Ca2Zn4AlSi3 (space group P-4m2) by DFT (r2SCAN) -> states at the Fermi level 0.19 per eV per atom
CuCdAlTe3 (space group C2221) by DFT (r2SCAN) -> formation energy -0.46 eV/atom
CaLi4P2 (space group Cmmm) by HSE06+D3(BJ) -> calculated band gap 0.00 eV
Ni2TiSi (space group P63/mmc) by DFT (r2SCAN) -> permittivity at 633 nm (ε1) 17, permittivity at 633 nm (ε2) 18
Ti2Ge (space group I4/mcm) by DFT (r2SCAN) -> net magnetic moment 0.00 μB/atom
Ta5WRu4 (space group P4/mmm) by DFT (r2SCAN) -> states at Fermi level with spin-orbit coupling 0.76 per eV per atom, cohesive energy with spin-orbit coupling 7.30 eV/atom
La3AgGeS7 (space group P63), (11-20) facet, La-terminated, with S beneath by DFT (r2SCAN) -> outer atoms move out from slab middle (La) -0.36 Å
K3LaSm2S6 (space group C2/m) by r²SCAN+rVV10 shifted to the HSE06 gap -> refractive index at long wavelengths 2.16, electronic permittivity 4.66, refractive index at 589 nm 2.26, birefringence at long wavelengths 0.115, birefringence at 589 nm 0.144, Abbe number 14
PdSe2 on WSeTe by r²SCAN+rVV10 with HSE06 band edges -> electron barrier from the lower sheet into the upper -0.418 eV
Li3Lu3ZnAg2 (space group P-6) by SevenNet-l3i5 (machine-learned potential) -> bulk modulus 54 GPa
TiTaMnRu (space group F-43m) by DFT (r2SCAN) -> absorption of a small sphere in water (400 to 700 nm) 6.4 μm²/μm³, absorption of a small sphere in water (700 to 1350 nm) 2.1 μm²/μm³
La3CoO7 (space group Cmcm) by r²SCAN+U -> mean Bader basin volume (La) 17.9 Å³, mean Bader basin volume (Co) 6.8 Å³, mean Bader basin volume (O) 13.2 Å³
Cs2MnTe2 (space group Ibam), T = 300 K by r²SCAN+rVV10 -> frequency below which heat is carried (50%) 22 cm-1, frequency below which heat is carried (90%) 61 cm-1
Ti3TaC4 (space group Pm-3m) by DFT (r2SCAN) -> nearest neighbours (Ta–C) 2.18 Å, nearest neighbours (Ti–C) 2.18 Å
LiTiO2 (space group Fddd) by r²SCAN+U -> bulk over shear modulus 1.50, longitudinal sound speed 8.09 km/s, transverse sound speed 4.81 km/s, mean sound speed 5.33 km/s, Debye temperature 759 K, minimum lattice thermal conductivity 2.3 W/(m K)
PtAu (space group R-3m) by DFT (r2SCAN) -> mean Bader basin volume (Pt) 16.1 Å³, mean Bader basin volume (Au) 16.5 Å³
LaMgHfAs3 (space group P21/m) by DFT (r2SCAN) -> density of states within about 0.4 eV of the Fermi level 0.108 states/eV per atom
KTl2Rh3F12 (space group R-3m) by DFT (r2SCAN) -> electrons per atom (filled shells, K 3p) 6.0, band centre from the valence band top (filled shells, K 3p) -11.49 eV, electrons per atom (filled shells, Tl 6s) 1.9, band centre from the valence band top (filled shells, Tl 6s) -2.47 eV, electrons per atom (filled shells, Tl 6p) 0.4, band centre from the valence band top (filled shells, Tl 6p) -3.64 eV
LiLa2CuO2Se2 (space group P-4m2) by DFT (r2SCAN) -> formation energy -2.47 eV/atom
cubic ZnS(110) with a cubic TiW(110) [bcc (110)] overlayer by r²SCAN+rVV10 with HSE06 band edges (remark: this method failed a lab check: a barrier's change between two metals on one substrate) -> electron barrier 0.75 eV, hole barrier 2.65 eV
C20H20CdN2O8 (space group P-1) by r²SCAN+rVV10 -> bulk over shear modulus 2.46, longitudinal sound speed 4.15 km/s, transverse sound speed 2.13 km/s, mean sound speed 2.39 km/s, Debye temperature 340 K, minimum lattice thermal conductivity 1.1 W/(m K)
Mn3Sn2 (space group R-3m), (10-11) facet, slab thickness = 4.5 Å by DFT (r2SCAN) (remark: not the ground state; doubtful) -> surface energy 0.90 J/m2
GaGeSe3 (space group P-31m) by r²SCAN+rVV10 -> hole mass (in the ab plane) 1.5 m_e, hole mass (along c) 0.59 m_e
Mn2GaAl (space group Pmmm) by DFT (r2SCAN) -> mean Bader basin volume (Mn) 14.1 Å³, mean Bader basin volume (Ga) 16.3 Å³, mean Bader basin volume (Al) 11.6 Å³
Sc3Ru3BP2 (space group P-62m), (10-10) facet, slab thickness = 11.3 Å by hybrid DFT (HSE06) -> calculated band gap 0.00 eV
Ca2Ga2SeS4 (space group P-3m1) by rev-vdW-DF2 -> net magnetic moment 0.00 μB/atom
Fe4Rh3Pt (space group Pmma) by r²SCAN + spin-orbit coupling -> spin magnetisation 1.79 T
2H-tin disulfide (space group P-3m1), O at the S position (OS) by hybrid DFT (HSE06) -> transition level above valence band (+2/0) 0.14 eV, transition level below conduction band (+2/0) 2.18 eV
C12H16CdN2O8 (space group C2/m), under an applied pressure of 3 GPa by r²SCAN+D3(BJ) -> calculated smallest direct gap 3.642 eV
a-Te0.32Ge0.31Se0.3Sb0.07 by r²SCAN+rVV10 (remark: a learned potential made the glass; this method failed its lab check; its conductivities tend to be low) -> Allen-Feldman thermal conductivity (100 K) 0.133 W/(m K), Allen-Feldman thermal conductivity (150 K) 0.139 W/(m K), Allen-Feldman thermal conductivity (200 K) 0.142 W/(m K), Allen-Feldman thermal conductivity (250 K) 0.143 W/(m K), Allen-Feldman thermal conductivity (400 K) 0.145 W/(m K), Allen-Feldman thermal conductivity (500 K) 0.145 W/(m K)
YBiSiO5 (space group Pbca) by DFT (r2SCAN) -> r2SCAN gap without the coupling 4.45 eV
RbCO3 (space group R-3c) by DFT (r2SCAN) -> volume 20.2 Å³/atom; vs experimental value: RbCO3 (P21/c): volume = 15.37 Å³/atom (diffraction)